Calculated properties

formula  symmetry  case  functional  remark  highest phonon wavenumber at q = 0 (without LO–TO splitting) [cm⁻¹]  measured
Ti4AlN3 MAX phase  -  -  vdW-DF3-opt2  without LO-TO splitting  614  highest zone-centre phonon = 592 cm⁻¹ (300 K, Raman scattering)
cubic YAgMgCa  F-43m, cubic  +3.6% uniaxial strain along [110], other dimensions held  PET-OMat-S (machine-learned potential)  without LO-TO splitting  216  -
Ba2C2Cl  C2/c  -  SevenNet-0 (machine-learned potential)  without LO-TO splitting  1714  -
monoclinic gallium metaphosphate  Cc, monoclinic  -  r²SCAN  without LO-TO splitting  1341  -
orthorhombic AuO2F  C2221, orthorhombic  -  r2SCAN+rVV10  has imaginary modes; without LO-TO splitting  1096  -
double perovskite MoNiBa2O6  -  -  r2SCAN+U  without LO-TO splitting  778  -
AgAu2PSe4  I222  at 1.5 GPa  HSE06  without LO-TO splitting  446  -
tetragonal TiZrHf2O8  P-42m, tetragonal  +1% biaxial strain in the (001) plane  PBEsol  without LO-TO splitting  723  -
rhombohedral dimolybdenum nitride  R-3m, rhombohedral  at 4 GPa  HSE06  without LO-TO splitting  677  -
monoclinic V3MgO8  C2/c, monoclinic  -  r2SCAN+U  without LO-TO splitting  1053  -
rhombohedral ordered Hg0.6Zn0.4Te  R3m, rhombohedral  -  Stillinger-Weber (force field)  without LO-TO splitting  267  -
tetragonal Pb2TaCGe2  I-4m2, tetragonal  -  r²SCAN  without LO-TO splitting  500  -
rhombohedral ordered Ba0.5Sr0.5In  R3m, rhombohedral  -  MACE-MPA-0 (machine-learned potential)  without LO-TO splitting  130  -
monoclinic ZrSe2Br2  C2/m, monoclinic  -3.6% biaxial strain in the (001) plane, other dimensions held  MACE-MPA-0+D3(BJ) (machine-learned potential)  without LO-TO splitting  286  -
orthorhombic In3WNb2Hf6  Cmmm, orthorhombic  -  PBEsol  without LO-TO splitting  195  -
MgMn2Se2Te  Imm2  on the lattice of MgZn2Se2Te  HSE06  without LO-TO splitting  312  -
SrAt2  P-3m1  -  r2SCAN+rVV10  without LO-TO splitting  132  -
tetragonal ZnAgPS4  I-4, tetragonal  -  r²SCAN  without LO-TO splitting  533  -
farringtonite Mg3(PO4)2  P21/c  -  r²SCAN  without LO-TO splitting  1146  -
SrCaLaTaO6  Cm  -  PBEsol  without LO-TO splitting  764  -
KCaPO4  P21/c  -  r²SCAN  without LO-TO splitting  1125  -
rhombohedral Ru2LuLaO6  R3, rhombohedral  -  SevenNet-0 (machine-learned potential)  doubtful: it relaxed to a cell whose proportions differ from the given one's by over 8%; without LO-TO splitting  597  -
cubic Pd3Al  Pm-3m, cubic  -  HSE06  without LO-TO splitting  229  -
O3-RhNaO2  -  -  r²SCAN  without LO-TO splitting  513  -
Ti5Pb  Cmmm  -  MACE-MPA-0 (machine-learned potential)  without LO-TO splitting  217  -
In3GaAsSb3  R3m  -  PBEsol  without LO-TO splitting  206  -
cubic Tl3LiF6  Fm-3m, cubic  -  r²SCAN  without LO-TO splitting  468  -
trigonal Ru2BaO6  P-31m, trigonal  -  r²SCAN  without LO-TO splitting  650  -
trigonal SnCdPbS3  P3m1, trigonal  -  HSE06  without LO-TO splitting  251  -
TiCd2  P4/nmm  -  PET-MAD-S 1.6 (machine-learned potential)  without LO-TO splitting  280  -
monoclinic Sc4Y3LaO12  Pm, monoclinic  -  r²SCAN  without LO-TO splitting  666  -
tetragonal Al5As4Bi  I-4, tetragonal  -  PET-OMAD-S (machine-learned potential)  without LO-TO splitting  339  -